DFT results

Q: What does r2SCAN+rVV10 give for Rb2CuCl5 (I4mm)?
A: The field gradient Vzz (Rb) is 2.82 ×10²¹ V/m², the field gradient's asymmetry (Rb) is 0.12, the quadrupole coupling size (Rb) is 9.09 MHz, the highest NQR line (Rb) is 4.55 MHz, the field gradient Vzz (Cu) is -16.8 ×10²¹ V/m² and the field gradient's asymmetry (Cu) is 0.00.

Task: estimate the DFT-r2SCAN result for orthorhombic PuBa5N4F2 (Amm2).
Answer: effective density of valence states at 300 K 2e+20 per cm³, distance to the next valence band of its spin 0.00 eV and distance to the valence top of the other spin 0.33 eV

Task: estimate the DFT-r2SCAN result for CaRu(PO4)2 (C2/m).
Answer: energy above hull 17 meV/atom, cohesive energy 5.48 eV/atom and density 3.77 g/cm³

Task: estimate the r2SCAN+SOC result for p-type carriers in tetragonal AlCuPt2 (P4/mmm) (remark: The undoped crystal's own electrons and holes change the coefficient by 10 μV/K or more up to 10²¹ per cm³ at 300 K, up to 10²¹ at 600 K and up to 10²¹ at 900 K, and the second set's often at heavier doping and lower temperature too. Those values hang on the overlap, and on giving electrons and holes the same relaxation time).
Answer: highest power factor over relaxation time (300 K) 1.2 ×10¹⁰ W/(m K² s), highest power factor over relaxation time (600 K) 3.9 ×10¹⁰ W/(m K² s) and highest power factor over relaxation time (900 K) 6.6 ×10¹⁰ W/(m K² s)

Q: What does DFT-r2SCAN give for orthorhombic ZrHf2N4 (Cmcm) (at T = 300 K)?
A: The frequency below which heat is carried (50%) is 97 cm-1 and the frequency below which heat is carried (90%) is 231 cm-1.

Q: What does DFT-r2SCAN give for monoclinic Y2C2Te (C2/c)?
A: The electrons per atom (filled shells, Y 4d) is 1.9, the band centre from the Fermi level (filled shells, Y 4d) is -3.59 eV, the electrons per atom (filled shells, C 2p) is 3.1, the band centre from the Fermi level (filled shells, C 2p) is -5.05 eV, the electrons per atom (filled shells, Te 5s) is 1.7 and the band centre from the Fermi level (filled shells, Te 5s) is -11.71 eV.

Task: estimate the DFT-r2SCAN result for monoclinic Al3GaZn (P21/m).
Answer: absorption of a small sphere in water (400 to 700 nm) 2.5 μm²/μm³ and absorption of a small sphere in water (700 to 1350 nm) 0.57 μm²/μm³

Q: What does PET-OMat-S (machine-learned potential) give for orthorhombic Ta3P4 (Immm)?
A: The shear modulus (Hill average) is 96.01 GPa, the Young's modulus (Hill average) is 243.1 GPa, the Poisson's ratio (Hill average) is 0.266, the longitudinal speed of sound in a polycrystal is 5.444 km/s, the transverse speed of sound in a polycrystal is 3.074 km/s and the elastic Debye temperature is 407.7 K.

Task: estimate the r2SCAN+rVV10 result for the (11-1) surface of K3SmAs2S8 (C2/c) (ending in half a plane of K over half a plane of K, half a plane of K and 3 S).
Answer: outer atoms move out from slab middle (K) -0.27 Å

In experiments on unstrained PtTe (R-3m), the band gap is 0 eV (a metal, no gap).
Task: estimate the rev-vdW-DF2 result for rhombohedral PtTe (R-3m) (+2.4% uniaxial deformation along [1-100]).
Answer: calculated band gap 0.00 eV

Task: estimate the DFT-r2SCAN result for hexagonal Pd6BaGe4 (P-6m2).
Answer: interband ε2 (3 eV) 12 and interband ε2 (5 eV) 7.4

Q: What does DFT-r2SCAN give for tetragonal AgNi2Zr2 (P4/mbm) (remark: metallic, and in good metals electrons carry most of the heat)?
A: The bulk over shear modulus is 2.62, the longitudinal sound speed is 5.11 km/s, the transverse sound speed is 2.57 km/s, the mean sound speed is 2.88 km/s, the Debye temperature is 337 K and the minimum lattice thermal conductivity is 0.88 W/(m K).

Task: estimate the r2SCAN+rVV10 result for monoclinic Al2GaTe3 (C2/m) (at T = 300 K).
Answer: lattice thermal conductivity 5.7 W/(m K), isotopically pure lattice thermal conductivity 5.9 W/(m K), lattice thermal conductivity in 100 nm grains 3.2 W/(m K), lattice thermal diffusivity 4.6 mm²/s, isochoric heat capacity 1.24 MJ/(m³ K) and heat capacity weighted anharmonic linewidth percent of frequency 0.79

Task: estimate the DFT-r2SCAN result for orthorhombic Rb2BiI5O15 (Aem2).
Answer: elastic constant (C44) 19.0 GPa, elastic constant (C55) 6.0 GPa and elastic constant (C66) 22.4 GPa

Task: estimate the r2SCAN+rVV10 result for trigonal RuTlLiCl6 (P312).
Answer: field gradient Vzz (Li) 0.017 ×10²¹ V/m², field gradient's asymmetry (Li) 0.00, quadrupole coupling size (Li) 0.016 MHz, highest NQR line (Li) 0.008 MHz, field gradient Vzz (Tl) -5.59 ×10²¹ V/m² and field gradient's asymmetry (Tl) 0.00

Task: estimate the DFT-r2SCAN result for monoclinic CrZnO4 (P21/c).
Answer: elastic constant (C44) 27.1 GPa, elastic constant (C55) 27.6 GPa, elastic constant (C66) 33.7 GPa, elastic constant (C15) -15.1 GPa, elastic constant (C25) -11.4 GPa and elastic constant (C35) -29.1 GPa

Task: estimate the DFT-r2SCAN result for NbInSb (Fddd).
Answer: electrons per atom (filled shells, Nb 4d) 4.4, band centre from the Fermi level (filled shells, Nb 4d) -1.92 eV, electrons per atom (filled shells, In 5s) 1.2, band centre from the Fermi level (filled shells, In 5s) -5.13 eV, electrons per atom (filled shells, In 5p) 1.9 and band centre from the Fermi level (filled shells, In 5p) -2.89 eV

Task: estimate the DFT-r2SCAN result for monoclinic Zn2Mg2PbSeTe4 (Cm).
Answer: electron effective mass 0.30 m_e

Task: estimate the DFT-r2SCAN result for cubic AlCo2Ge (Fm-3m).
Answer: bulk modulus 197 GPa

Q: What does DFT-r2SCAN give for orthorhombic InZn2Zr2 (Cmmm)?
A: The elastic constant (C11) is 179 GPa, the elastic constant (C12) is 69.9 GPa, the elastic constant (C13) is 90.5 GPa, the elastic constant (C22) is 196 GPa, the elastic constant (C23) is 69.2 GPa and the elastic constant (C33) is 156 GPa.

Q: What does SCAN give for NaAg3SnSe4 (P-43m)?
A: The volume is 29.3 Å³/atom.

Q: What does r2SCAN with HSE06 band edges give for F on S's site in sulvanite Cu3VS4 (P-43m)?
A: The emission width at 300 K (electron capture at charge +1) is 0.19 eV.

Task: estimate the r2SCAN shifted to the HSE06 gap result for Zr2FePdSb2 (I-42d).
Answer: calculated onset above band gap 0.68 eV, onset of direct absorption at 10 per μm 1.97 eV, direct absorption at 589 nm 21 per μm and efficiency of an ideal solar cell 0.5 μm thick by direct absorption 15.1 %

Task: estimate the DFT-r2SCAN result for cubic PtCo3N (Pm-3m).
Answer: states at the Fermi level per eV per atom of its element (Co 3d) 1.14, states at the Fermi level per eV per atom of its element (Pt 5d) 0.56 and states at the Fermi level per eV per atom of its element (N 2p) 0.14